BaMgAgAl2 (space group Imm2) was studied in DFT-r2SCAN, where its plasma frequency equals 4.28 eV, its rms band velocity at the Fermi level equals 6.16 ×10⁵ m/s, its figure of merit ρ_0λ equals 18.7 ×10⁻¹⁶ Ω m², its lowest free-carrier plasma energy equals 4.03 eV, its largest principal plasma frequency equals 4.54 eV and its resistivity–mean free path product along the best axis equals 18.3 ×10⁻¹⁶ Ω m².

cubanite (CuFe₂S₃) was studied in revPBE+D3 (remark: D3 may have made this false; it relaxed far from the starting structure), where its unit-cell parameter a equals 5.987 Å, its b equals 10.051 Å and its unit-cell edge length c equals 6.239 Å. Experiment gives it a = 6.459, b = 11.104, c = 6.22 Å (orthorhombic cubanite, single crystal, 300 K, Pcmn setting, single-crystal X-ray diffraction, on the paper's own axes).

Ca2La3Sn4 (space group P21/c) was studied in DFT-r2SCAN, where its net magnetic moment μ equals 0.10 μB per atom.

BaSb (space group No. 187) was studied in DFT-HSE06, where its calculated bandgap equals 0.63 eV.

Nb6OsPt (space group Pm-3) was studied in DFT-r2SCAN, where its real part of the relative permittivity at 633 nm equals -8.2 and its imaginary part of the dielectric function at 633 nm equals 39.

Within r²SCAN+rVV10, Cs₅NaCl₆ (space group No. 12) is found to have a mean atomic volume of 37.6 Å3/atom.

SrZrO3 (space group Pnma) (at 300 K) was studied in DFT-r2SCAN, where its lattice heat conductivity equals 3.8 W/(m K), its isotopically pure lattice thermal conductivity equals 3.9 W/(m K), its lattice thermal conductivity at a grain size of 100 nm equals 2.9 W/(m K), its lattice thermal diffusivity equals 1.6 mm²/s, its constant-volume heat capacity equals 2.45 MJ/(m³ K) and its anharmonic phonon linewidth as a percentage of phonon frequency (weighted by heat capacity) equals 3.1. In the lab, SrZrO3 (Pnma) shows a thermal conductivity of 0.0226 W/(cm K) (ceramic, 298.2 K, 88% dense).

RbMg(CO₃)₂ (space group No. 15) was studied in DFT-r2SCAN, where its transport spin polarization P_t equals -100 %.

SrLa₃Al₈ (space group No. 160) was studied in DFT-r2SCAN, where its real part of the relative permittivity at 633 nm equals -4.1 and its imaginary part of the dielectric function at 633 nm equals 24.

MgFe2Ir4Al (space group I41/amd) was studied in DFT-r2SCAN, where its G equals 122 GPa and its Young's modulus equals 311 GPa.

MgCdZn₃O₅ (space group No. 44) was studied in DFT-PBEsol (remark: doubtful), where its static ε_r equals 10.2.

HfZrAu (space group No. 107) was studied in DFT-r2SCAN, where its unscreened Drude plasma frequency ħω_p equals 3.62 eV, its lowest principal unscreened plasma frequency equals 3.18 eV, its energy of the lowest plasmon mode equals 13.48 eV, its α_s (opaque sample) equals 43 %, its visible light transmittance of a 10 nm film equals 20 % and its hyperbolic bandwidth equals 0.00 eV.